{"compound": "Rh3PtAl4", "space_group": "No. 123", "system": "neutral Rh_Al defect (next to 8 Rh), 32-atom cell", "method": "DFT (r2SCAN)", "DOS within ~0.4 eV of E_F [states/eV per atom]": 0.409}
{"compound": "La5Au2Zn", "space_group": "No. 140", "method": "DFT (r2SCAN)", "saturation magnetisation μ_0M_s [T]": 0.038, "spin polarisation at the Fermi level [%]": 13}
{"compound": "Ca3TaO6", "space_group": "No. 12", "system": "+4.5% biaxial strain in the (100) plane, other dimensions held", "method": "MS-PBEl", "DOS within ~0.2 eV of E_F [states/eV per atom]": 0.862}
{"compound": "CsAgPSe3", "space_group": "No. 14", "system": "Sb_P defect, 1 in 4", "method": "mBJ", "calculated largest eigenvalue gap in the neighborhood of the Fermi level [eV]": 1.717, "calculated energy gap between occupied and unoccupied states [eV]": 1.717, "expt.": "undoped CsAgPSe3 (P21/c): band gap 2.55 eV (powder, 295 K, diffuse reflectance)"}
{"compound": "ScAsTe", "space_group": "No. 62", "method": "hybrid DFT (HSE06)", "volume per atom [Å^3/atom]": 22.2}
{"compound": "KYO2", "space_group": "No. 166", "method": "DFT (r2SCAN)", "remark": "without LO-TO splitting", "ω_max(Γ) [cm⁻¹]": 480}
{"compound": "Sc4AsS4", "space_group": "No. 87", "method": "DFT (r2SCAN)", "density of states at the Fermi energy [per eV per atom]": 0.28}
{"compound": "Li2C2", "space_group": "No. 71", "method": "DFT (r2SCAN)", "avg. Bader charge (Li) [e]": 0.88, "avg. Bader charge (C) [e]": -0.88}
{"compound": "Hg6Se5S", "space_group": "C2", "method": "rVV10", "volume per atom [Å^3/atom]": 27.2}
{"compound": "Mg3CoBr8", "space_group": "No. 166", "method": "r2SCAN+U+rVV10", "distance between the nearest cobalt and bromine atoms [Å]": 2.62, "distance between the nearest magnesium and bromine atoms [Å]": 2.66}
{"compound": "BaAg2PuCl8", "space_group": "No. 2", "method": "r2SCAN+U", "saturation magnetisation μ_0M_s [T]": 0.13}
{"compound": "α-NbO(PO4)", "system": "wavelength: 589", "method": "HSE06 with independent particles, at long wavelengths", "static refractive index (HSE06, independent-particle approximation)": 1.89, "zero-frequency IPA birefringence from the HSE06 band structure": 0.103}
{"compound": "SrCaSb4", "space_group": "No. 2", "system": "+1% biaxial strain in the (001) plane", "method": "DFT (r2SCAN)", "remark": "doubtful", "DOS within ~0.4 eV of E_F [states/eV per atom]": 0.250}
{"compound": "Ca2Au6GeSi", "space_group": "No. 59", "method": "DFT (r2SCAN)", "V_zz at the Ca nucleus [×10²¹ V/m²]": -1.21, "EFG asymmetry (Ca)": 0.24, "modulus of the calcium nuclear quadrupole coupling e²Qq/h [MHz]": 1.20, "highest Ca NQR frequency [MHz]": 0.255, "V_zz at the Ge nucleus [×10²¹ V/m²]": 4.11}
{"compound": "Y2Co17C", "space_group": "No. 12", "method": "DFT (r2SCAN)", "volume per atom [Å^3/atom]": 12.2}
{"compound": "DyAlWO6", "space_group": "Pna21", "system": "(310) surface", "method": "DFT (r2SCAN)", "remark": "4f levels left out", "surface IP [eV]": 6.86}